Simulation summary

rhombohedral ScYAl2N4 (No. 160) was studied in GGA-PBEsol (remark: without LO-TO splitting), where its highest phonon wavenumber at q = 0 (without LO–TO splitting) equals 706 cm⁻¹.
hexagonal LaCl3 was studied in GGA-PBEsol (remark: without LO-TO splitting), where its highest phonon wavenumber at q = 0 (without LO–TO splitting) equals 252 cm⁻¹. Measurements on it find a highest zone-centre phonon of 217 cm⁻¹ (Raman scattering).
IO3 (R-3) was studied in r²SCAN (remark: without LO-TO splitting), where its highest phonon wavenumber at q = 0 (without LO–TO splitting) equals 694 cm⁻¹.
Within r²SCAN, monoclinic Nd8Ti8O19Se9 (No. 6) (remark: without LO-TO splitting) is found to have a highest phonon wavenumber at q = 0 (without LO–TO splitting) of 946 cm⁻¹.
NiSi2 (Fm-3m) (at 2 GPa) was studied in r²SCAN (remark: without LO-TO splitting), where its highest phonon wavenumber at q = 0 (without LO–TO splitting) equals 342 cm⁻¹.
orthorhombic MgBAsO4 (No. 62) was studied in HSE (remark: without LO-TO splitting), where its highest phonon wavenumber at q = 0 (without LO–TO splitting) equals 1445 cm⁻¹.
Within GGA-PBEsol, tetragonal NaAlSi (No. 129) (at 2 GPa) (remark: without LO-TO splitting) is found to have a highest phonon wavenumber at q = 0 (without LO–TO splitting) of 413 cm⁻¹.
Within r²SCAN, SiTi3N2 (Amm2) (remark: without LO-TO splitting) is found to have a highest phonon wavenumber at q = 0 (without LO–TO splitting) of 675 cm⁻¹.
Within GGA-PBEsol, 2H-LiNbS2 (P63/mmc) (remark: without LO-TO splitting) is found to have a highest phonon wavenumber at q = 0 (without LO–TO splitting) of 463 cm⁻¹.
Within PET-OMAD-S (machine-learned potential), tetragonal WVSi4 (No. 123) (remark: without LO-TO splitting) is found to have a highest phonon wavenumber at q = 0 (without LO–TO splitting) of 422 cm⁻¹.
Within PET-OMAD-S (machine-learned potential), hexagonal CdS (No. 194) (remark: without LO-TO splitting) is found to have a highest phonon wavenumber at q = 0 (without LO–TO splitting) of 263 cm⁻¹. In the lab, CdS (F-43m) shows a highest zone-centre phonon of 246 cm⁻¹ (film, 4.1 nm, 100 K, in situ resonant Raman).
tetragonal Hf2ZrTaN4 (No. 119) was studied in r²SCAN (remark: without LO-TO splitting), where its highest phonon wavenumber at q = 0 (without LO–TO splitting) equals 556 cm⁻¹.
trigonal LaMgCuP2 (No. 156) was studied in r²SCAN (remark: without LO-TO splitting), where its highest phonon wavenumber at q = 0 (without LO–TO splitting) equals 375 cm⁻¹.
Within r²SCAN, tetragonal RuNiSi2 (No. 123) (remark: without LO-TO splitting) is found to have a highest phonon wavenumber at q = 0 (without LO–TO splitting) of 453 cm⁻¹.
Within PET-OMAD-S (machine-learned potential), tetragonal TaIrCo2 (No. 123) (remark: without LO-TO splitting) is found to have a highest phonon wavenumber at q = 0 (without LO–TO splitting) of 240 cm⁻¹.
Mg2SnSSe2 (I4mm) was studied in GGA-PBEsol (remark: without LO-TO splitting), where its highest phonon wavenumber at q = 0 (without LO–TO splitting) equals 262 cm⁻¹.